When AgCo2La4 (Cmcm) is calculated with r2SCAN, the B0 is 42 GPa. When antimony(V) oxide (Cmmm) is calculated with r2SCAN, the B0 is 190 GPa. When Nb5RbO13 (P2/c) is calculated with r2SCAN, the B0 is 93 GPa. In experiments on B6O (R-3m), the bulk modulus is 243 GPa (polycrystal, 99% dense, pulse-echo ultrasound). We ran SCAN on B6O (R-3m) and found that its B0 is 241 GPa. When AuCu5Al2 (I4/mmm) is calculated with MACE-MPA-0 (machine-learned potential), the B0 is 136 GPa. When SrCaNi4 (F-43m) is calculated with r2SCAN, the B0 is 91 GPa. Measurements on ZrW2O8 (P213) find a bulk modulus of 72.5 GPa (cubic). When cubic zirconium tungstate (P2_13) is calculated with r2SCAN, the B0 is 100 GPa. We ran r2SCAN on GaAu4Mg5 (P4/mmm) and found that its B0 is 82 GPa. We ran r2SCAN+U on WTiCa2O6 (P2_1/c) and found that its B0 is 187 GPa. When KTaN2 (R-3m) is calculated with r2SCAN+rVV10, the B0 is 146 GPa. When Mg4SnS4Te (R3m) is calculated with PBEsol, the B0 is 67 GPa. We ran r2SCAN on Ni3Sc (P6_3/mmc) and found that its B0 is 154 GPa. We ran PBEsol on CoIrTiGe (I-4m2) and found that its B0 is 235 GPa. When Sn3Ga3La2 (Pmmm) is calculated with r2SCAN, the B0 is 59 GPa. When MnFePd4 (Cmmm) is calculated with r2SCAN, the B0 is 162 GPa. We ran r2SCAN+rVV10 on SnThGe (Cmcm) and found that its B0 is 91 GPa. When Ru7NiB16 (Imm2) is calculated with r2SCAN, the B0 is 288 GPa. When Al2AuPtLa (P4/nmm) is calculated with r2SCAN, the B0 is 114 GPa. When PbBi2O5 (Cmc2_1) is calculated with MACE-MPA-0 (machine-learned potential), the B0 is 34 GPa. When La2Ru (Pnma) is calculated with r2SCAN, the B0 is 47 GPa. We ran r2SCAN+rVV10 on Pt2HfMgSb2 (I-42d) and found that its B0 is 128 GPa. When MgZn2-type Ru2Tm is calculated with r2SCAN, the B0 is 187 GPa. When Al3NiMn2 (P4/mmm) is calculated with r2SCAN, the B0 is 104 GPa. When GaNiLa2Se5 (Cmc2_1) is calculated with r2SCAN, the B0 is 52 GPa.